First-principles data

With r2SCAN, we obtain for PbAg2GeO4 (I222) (at 8 GPa) a theoretical smallest direct gap of 1.509 eV.

With r2SCAN, we obtain for U2Ni2Sn (P4/mbm) a magnetic moment per atom of 0.00 μ_B/atom.

Calculations on V$_{2}$Sb (Pmmn) with r2SCAN yield a density of 7.03 g/cc, an energy above the convex hull of competing phases of 46 meV per atom, a cohesion energy of 4.19 eV per atom and a Fermi-level density of states of 0.28 per eV per atom.

Calculations on half-Heusler LuNiBi (F$\bar{4}$3m) (evaluated at temperature T = 600 K) with r2SCAN yield a frequency below which phonons contribute 50% of κ$_{L}$ of 57 1/cm and a frequency below which phonons contribute 90% of κ$_{L}$ of 113 1/cm.

Calculations on LiYSiO$_{4}$ (P2$_{1}$/c) with r2SCAN yield a principal EFG component V$_{zz}$ at the Si site of 1.94 ×10²¹ V/m² and a (V$_{xx}$ − V$_{yy}$)/V$_{zz}$ at the Si site of 0.47.

Calculations on Ba$_{3}$Mg$_{2}$Ag$_{7}$ (R$\bar{3}$m) with r2SCAN yield a principal EFG component V$_{zz}$ at the Mg site of -0.88 ×10²¹ V/m², a (V$_{xx}$ − V$_{yy}$)/V$_{zz}$ at the Mg site of 0.00, an abs(C$_{Q}$) for Mg of 4.23 MHz and a position of the highest-frequency peak in the magnesium NQR spectrum of 1.27 MHz.

With PBEsol, we obtain for CaAuGa (Pnma) a volume per atom of 20.9 Å³/atom. In experiments on it, the volume is 21.31 Å³/atom (diffraction).

With r2SCAN, we obtain for TaMnB4 (P6/mmm) a d(log moment)/d(log volume) of 2.16 and a K of 186 GPa.

Calculations on CaCTeO5 (Pbca) with r2SCAN yield a root-mean-square displacement of Ca along one axis at 298 K of 0.090 Å, a root-mean-square displacement of C along one axis at 298 K of 0.088 Å, a root-mean-square displacement of Te along one axis at 298 K of 0.082 Å and a root-mean-square displacement of O along one axis at 298 K of 0.106 Å.

Calculations on V$_{\mathrm{O}}$[0] in Sr$_{3}$ZnPtO$_{6}$ (R$\bar{3}$c) (under oxygen-rich conditions) with r2SCAN yield an E$_{form}$ of 3.26 eV.

With PBEsol, we obtain for Ba2Ag2ZnO2S2 (I4/mmm) (remark: without LO-TO splitting) a highest phonon wavenumber at q = 0 (without LO–TO splitting) of 409 1/cm.

With r2SCAN+rVV10, we obtain for RhPtBe$_{4}$ (F222) (partner: Cu(111)) an adhesion energy per unit area on Cu(111) calculated with r2SCAN+rVV10 of 3.91 J/m2.

With r2SCAN, we obtain for the (010) surface of LaRhSi$_{2}$ (Cmcm) (terminated by La over Si) an electron work function of 2.24 eV.

Calculations on MoRh$_{6}$Pt$_{2}$ (C2/m) with r2SCAN yield a principal EFG component V$_{zz}$ at the Mo site of 1.83 ×10²¹ V/m², a (V$_{xx}$ − V$_{yy}$)/V$_{zz}$ at the Mo site of 0.42, an abs(C$_{Q}$) for Mo of 0.972 MHz and a position of the highest-frequency peak in the molybdenum NQR spectrum of 0.282 MHz.

With r2SCAN+SOC, we obtain for cesium tetrafluoroaluminate (P4/mmm) a theoretical smallest direct gap of 8.528 eV.

Calculations on Mo on Al's site in amorphous AlN (mean over sites) with HSE06 (remark: this method missed its lab check in oxides; a learned potential made the glass) yield a vertical CTL (+1 → 0) vs. VBM of 3.01 eV, an energy separation from the vertical +1 → 0 level up to the conduction band edge of 0.54 eV, a vertical CTL (0 → +1) vs. VBM of 0.99 eV, an energy separation from the vertical 0 → +1 level up to the conduction band edge of 2.53 eV, a vertical CTL (-1 → 0) vs. VBM of 1.82 eV and an energy separation from the vertical -1 → 0 level up to the conduction band edge of 1.70 eV.